Calculated properties

According to r²SCAN, Ce2ZrS5 [Pnma, #62] has a volume magnetization μ_0M of 0.13 T.
At the r²SCAN level, ZrZn2Ga3 [Cmmm, #65] shows a real part ε_1 of the complex permittivity for 633 nm light of 8.3 and an imaginary part of the dielectric function at 633 nm of 37.
According to r²SCAN, ZnGeAsP [R3m, #160] has a band center ε_4s − E_F of occupied As states of -11.62 eV, a number of electrons in occupied 4p states per As atom of 3.6, a band center ε_4p − E_F of occupied As states of -3.88 eV, a number of electrons in occupied 3p states per P atom of 4.3 and a band center ε_3p − E_F of occupied P states of -3.14 eV.
According to r²SCAN, Cs2RhF6 [I4/mmm, #139] has a modulus of rigidity of 7.1 GPa, an elastic modulus (E) of 18.7 GPa, a Poisson's ratio ν of 0.32, a mass per unit volume of 4.38 g cm⁻³, a bulk modulus of 17.6 GPa and a Ranganathan–Ostoja-Starzewski anisotropy index of 0.00.
According to r²SCAN+U+rVV10, Co5CrO12 [P-1] has an elastic constant C44 of 12.5 GPa, an elastic constant C55 of 11.4 GPa, an elastic constant C66 of 110 GPa, an elastic constant C14 of -0.9 GPa, an elastic constant C15 of -5.4 GPa and an elastic constant C16 of -15.8 GPa.
According to r²SCANh, CaWO4 [I41/a] has a theoretical electronic band gap of 5.53 eV.
At the vdW-DF3-opt2 level, ZnGa2O4 spinel shows an isotropic shear modulus of 80.1 GPa, an isotropic modulus of elasticity E of 209 GPa, an isotropic Poisson ratio ν of 0.305, a single-crystal elastic constant C11 of 245 GPa, a single-crystal elastic constant C12 of 145 GPa and a single-crystal elastic constant C13 of 145 GPa. Experimentally, it has a Young's modulus of 227 GPa (polycrystal).
According to r²SCAN, MgTa2(P2O7)3 [P21/c, #14] has an abs(C_Q) for Ta of 427 MHz and a position of the highest-frequency peak in the tantalum NQR spectrum of 86.6 MHz.
At the r²SCAN level, alpha-Na2B12H12 shows a compression modulus of 14 GPa.
According to r²SCAN+U shifted to the HSE06 gap, Y2ScVO6 [R3, #146] has an index of refraction at 589 nm for light polarized perpendicular to the c-axis of 2.06 and a c-axis refractive index at 589 nm of 2.01.
At the HSE06+SOC level, n-type carriers in InSb2Se [C2/m, #12] shows a maximum power factor per unit relaxation time (PF/τ) for Seebeck magnitudes ≥ 100 μV/K at 300 K of 3.3 ×10¹⁰ W/(m K² s).
According to r²SCAN with HSE06 band edges, the point defect Al_Si in ordered CaGe0.5Si0.5N2 [I-4, #82] has a (0/-) charge transition level above the VBM of 0.84 eV and a (0/-) charge transition level below the CBM of 4.16 eV.
According to r²SCAN, pyrochlore La2Ti2O7 [Fd-3m, #227] has a modulus of rigidity of 94.4 GPa, an elastic modulus (E) of 243 GPa, a Poisson's ratio ν of 0.29, a mass per unit volume of 5.69 g cm⁻³, a bulk modulus of 189 GPa and a Ranganathan–Ostoja-Starzewski anisotropy index of 0.03. As measured, La2Ti2O7 (monoclinic layered perovskite, P21) has a density of 5.78 g/cm³ (theoretical density from unit cell).
At the HSE level, the point defect F_S in BaAuSF [Cmme, #67] (remark: further charges may be stable) shows a (+/-) charge transition level above the VBM of 0.56 eV, a (+/-) charge transition level below the CBM of 1.80 eV, a (-/3-) charge transition level above the VBM of 2.17 eV and a (-/3-) charge transition level below the CBM of 0.19 eV.
At the r²SCAN level, Ca4Th3UN8 [R-3m, #166] shows a ⟨q_Bader⟩(Ca) of 1.45 e, a ⟨q_Bader⟩(Th) of 2.28 e, a ⟨q_Bader⟩(U) of 2.25 e and a ⟨q_Bader⟩(N) of -1.86 e.
According to r²SCAN, AgGaSe2O8 [C2/m, #12] (ε_[001] = +2.4%, uniaxial) has an atomic volume of 13.6 Å³ per atom.
According to r²SCAN+rVV10, monolayer Sb2Te3 on Bi(0001) has a work per unit area to rigidly separate the interface of 0.316 J/m², a monolayer–substrate separation of 3.21 angstrom, a contact work function of 3.97 eV and a VL shift on addition of the two-dimensional layer of 0.247 eV.
According to r²SCAN, CaAu2Zn9 [I41/amd, #141] has a width of the hyperbolic region of 0.00 eV and a mean imaginary part of the interband dielectric function from 800 to 2500 nm of 55.
At the r²SCAN with HSE06 band edges level, the point defect V_Si in MgSi2B12 [Pnma, #62] (on the 4c site with fractional coordinates (0.08, 0.25, 0.87)) shows a (2+/0) charge transition level above the VBM of 0.65 eV, a (2+/0) charge transition level below the CBM of 1.99 eV, a (0/-) charge transition level above the VBM of 1.22 eV, a (0/-) charge transition level below the CBM of 1.42 eV, a (-/2-) charge transition level above the VBM of 1.90 eV and a (-/2-) charge transition level below the CBM of 0.74 eV.
According to r²SCAN, Zr4IrCu3 [R-3m, #166] has a density of states at the Fermi level of 0.83 per eV per atom.
According to r²SCAN, CuAg3 [C2/m] has an interband part of Im ε(ω) at a photon energy of 0.5 eV of 24, an interband part of Im ε(ω) at a photon energy of 0.75 eV of 9.0, an interband part of Im ε(ω) at a photon energy of 1 eV of 3.4, an interband part of Im ε(ω) at a photon energy of 1.25 eV of 1.8, an interband part of Im ε(ω) at a photon energy of 1.5 eV of 1.0 and an interband part of Im ε(ω) at a photon energy of 2 eV of 1.3.
At the r²SCAN shifted to the HSE06 gap level, K3Cr4O12(PO4) [Cc, #9] shows a n (λ = 589 nm, E at 28° to c) of 1.79, an index of refraction at 589 nm along a principal axis tilted 44° from a of 1.94 and a b-axis refractive index at 589 nm of 1.95.
At the r²SCAN+rVV10 level, GeSb [C2/m, #12] (T/K = 600) shows a 50% quantile of the κ_L-weighted phonon frequency distribution for a 100 nm grain size of 47 1/cm and a 90% quantile of the κ_L-weighted phonon frequency distribution for a 100 nm grain size of 82 1/cm.
At the r²SCAN level, La6MgZn2 [Immm, #71] shows an average QTAIM atomic volume of La of 33.0 Å^3, an average QTAIM atomic volume of Mg of 32.7 Å^3 and an average QTAIM atomic volume of Zn of 27.8 Å^3.